Calculated properties

- BeZnSeTe (space group P3m1), -0.5% biaxial strain in the (0001) plane: PET-OMat-S+D3(BJ) (machine-learned potential) volume 22.0 Å3/atom
- SnRu2Lu (space group Fm-3m, no. 225): PET-OMAD-S (machine-learned potential) volume 16.8 Å3/atom
- RhNaAs (space group Cmcm, no. 63): r2SCAN volume 18.8 Å3/atom
- α-MgH2: r2SCANh volume 10.0 Å3/atom [lab value: volume 10.27 Å³/atom (diffraction)]
- RbAlMoI7 (space group P21): r2SCAN+rVV10 volume 40.6 Å3/atom
- zinc-blende GaAs (space group F-43m), at 3 GPa: PBEsol volume 22.2 Å3/atom [lab value: GaAs (F-43m) at ambient pressure: volume 22.59 Å³/atom (diffraction)]
- Ba3H2Cl4 (space group P21/m, no. 11): r2SCAN+rVV10 volume 26.9 Å3/atom
- Sn4Ir4Cs3 (space group I-43m, no. 217): r2SCAN+rVV10 volume 26.1 Å3/atom
- Pd7Li (space group Fm-3m, no. 225): PBEsol volume 14.2 Å3/atom
- BiCsF6 (space group R-3, no. 148): r2SCAN volume 18.7 Å3/atom [lab value: volume 18.78 Å³/atom (diffraction)]
- ZnK4As2 (space group R-3m, no. 166), (0001) biaxial strain, ε = +1%: PBEsol volume 36.2 Å3/atom [lab value: unstrained ZnK4As2 (R-3m): volume 36.67 Å³/atom (293 K, diffraction)]
- Cu2AlTi (space group P4mm, no. 99): PBEsol volume 13.4 Å3/atom [lab value: Cu2AlTi (Fm-3m): volume 13.66 Å³/atom (diffraction)]
- ScNa3Br6 (space group P21/c, no. 14): HSE06 volume 28.6 Å3/atom [lab value: ScNa3Br6 (P-31c): volume 29.78 Å³/atom (diffraction)]
- ZnHfF6 (space group P-31c): PBE volume 14.6 Å3/atom
- anti-CdI2-type Ti2O: r2SCAN+rVV10 volume 12.0 Å3/atom
- GaLiAs (space group P63/mmc, no. 194): PET-OMAD-S (machine-learned potential) volume 16.8 Å3/atom